First-principles data

vacancy-ordered double perovskite Rb2TiCl6 / r²SCAN+rVV10 / volume: 26.5 Å³/atom; vs observed: volume = 27.13 Å³/atom (diffraction)
ordered Zn0.5Cd0.5S (P-4m2) / DFT (PBE) / volume: 23.0 Å³/atom
Cs2MoF6 (cesium molybdenum fluoride) (P-3m1) / r²SCAN+U / volume: 19.0 Å³/atom
CuGeO3 (Cc) / rev-vdW-DF2 / volume: 11.2 Å³/atom; vs observed: CuGeO3 (Pmma): volume = 11.98 Å³/atom (diffraction)